DFT results

yttrium indium nitride (Y6In2N) (Fm-3m, No. 225), (111) surface, 5.5 Å film / DFT (PBEsol) / density of states within about 0.2 eV of the Fermi level 1.276 states/eV per atom
intermetallic Nb2Ti3Ir (R-3m, No. 166) / r2SCAN meta-GGA / density of states within about 0.2 eV of the Fermi level 0.926 states/eV per atom
intermetallic Nb2PtNi (P21/m, No. 11) / DFT (PBEsol) (remark: doubtful) / density of states within about 0.2 eV of the Fermi level 0.910 states/eV per atom
intermetallic Au5Ag (P-62m, No. 189) / WC / density of states within about 0.2 eV of the Fermi level 0.295 states/eV per atom
palladium silver arsenide (Pd5Ag2As) (I4/mmm, No. 139) / r2SCAN meta-GGA / density of states within about 0.2 eV of the Fermi level 0.456 states/eV per atom
cesium potassium nickel fluoride (Cs2KNiF6) (Fm-3m, No. 225), (110) surface, 12.5 Å film / r2SCAN meta-GGA (remark: doubtful) / density of states within about 0.2 eV of the Fermi level 0.266 states/eV per atom / spin polarisation near the Fermi level -2.89 % / largest spin moment on one atom 2.113 μB
L12 TiPd3, +2% biaxial strain in the (001) plane / rVV10 / density of states within about 0.2 eV of the Fermi level 0.737 states/eV per atom / mean Fermi velocity 1.812 10⁵ m/s / energy relative to the unstrained cell 7.805 meV/atom / mean in-plane stress, positive in tension 4.221 GPa
CaCo2SiSb (I4mm, No. 107), +2.4% biaxial strain in the (001) plane / DFT-LDA / density of states within about 0.2 eV of the Fermi level 0.794 states/eV per atom
Ge3C2 (I-4m2, No. 119), at 4 GPa / r2SCAN meta-GGA / density of states within about 0.2 eV of the Fermi level 0.293 states/eV per atom
intermetallic Sc6Ru5Ag (Immm, No. 71), (001) surface, 20.2 Å film / vdW-DF2 / density of states within about 0.2 eV of the Fermi level 0.612 states/eV per atom
barium cadmium indium silicide (Ba2Cd4InSi3) (P-4m2, No. 115), on the lattice of Ba2Ag4InSi3 / mBEEF / density of states within about 0.2 eV of the Fermi level 0.270 states/eV per atom
calcium hafnium bismuth oxide (Ca2HfBiO6) (R3, No. 146), +2% uniaxial strain along [1-100] / DFT (PBEsol) / density of states within about 0.2 eV of the Fermi level 0.379 states/eV per atom / energy relative to the unstrained cell 2.758 meV/atom / uniaxial stress, positive in tension 3.318 GPa
infinite-layer SrCuO2, +1.5% uniaxial strain along [001] / optB88-vdW / density of states within about 0.2 eV of the Fermi level 0.173 states/eV per atom / mean Fermi velocity 6.963 10⁵ m/s
Hf6CuTe2, (10-10) film, about 13 Å thick (on the ordered crystal's own axes), with Zr for the outermost Hf / HSE06 hybrid DFT (remark: doubtful: the cells may be in different spin or electronic states, so their differences needn't come from the stated change) / density of states within about 0.2 eV of the Fermi level 0.433 states/eV per atom
fluorite-type nickel disilicide / revTPSS / density of states within about 0.2 eV of the Fermi level 0.305 states/eV per atom / mean Fermi velocity 6.340 10⁵ m/s
WPt2Ni (I4/mmm) / HSE06 hybrid DFT / density of states within about 0.2 eV of the Fermi level 0.443 states/eV per atom / mean Fermi velocity 4.620 10⁵ m/s
intermetallic RuNi2Al3 (P-3m1, No. 164), -0.75% biaxial strain in the (11-20) plane / MS-PBEl / density of states within about 0.2 eV of the Fermi level 0.500 states/eV per atom
Au6Cu (P4/mmm) / HSE06 hybrid DFT / density of states within about 0.2 eV of the Fermi level 0.213 states/eV per atom
intermetallic Al3Rh2 (P-3m1, No. 164) / r2SCAN meta-GGA / density of states within about 0.2 eV of the Fermi level 0.545 states/eV per atom
intermetallic Ta10Nb (C2/m, No. 12), (001) surface, 7.1 Å film / SG4 / density of states within about 0.2 eV of the Fermi level 1.021 states/eV per atom
intermetallic Mo3Fe (Pm-3n, No. 223) / DFT (PBEsol) / density of states within about 0.2 eV of the Fermi level 0.886 states/eV per atom / shear modulus (Hill average) 122.0 GPa / Young's modulus (Hill average) 316.6 GPa / elastic constant C11 506.8 GPa / elastic constant C12 136.7 GPa / elastic constant C44 91.78 GPa
KMnOSe (P4/nmm, No. 129) / BEEF-vdW (remark: not the ground state) / density of states within about 0.2 eV of the Fermi level 0.626 states/eV per atom / spin polarisation near the Fermi level 98.88 % / largest spin moment on one atom 4.022 μB
La2Fe2O3S2 (I4/mmm), +2.4% uniaxial strain along [110], other dimensions held / DFT (PBEsol) / density of states within about 0.2 eV of the Fermi level 0.451 states/eV per atom / spin polarisation near the Fermi level -53.00 % / largest spin moment on one atom 3.144 μB / energy relative to the unstrained cell 4.928 meV/atom / uniaxial stress, positive in tension 4.387 GPa [expt.: unstrained La2Fe2O3S2 (anti-Sr2MnO2Mn2Sb2 type, tetragonal, I4/mmm): ordered moment 3.3 μB (for Fe, 1.8 K, neutron powder diffraction)]
NbMoS3Se (Pm, No. 6) / rVV10 / density of states within about 0.2 eV of the Fermi level 0.624 states/eV per atom / shear modulus (Hill average) 31.58 GPa / Young's modulus (Hill average) 79.05 GPa / Poisson's ratio (Hill average) 0.252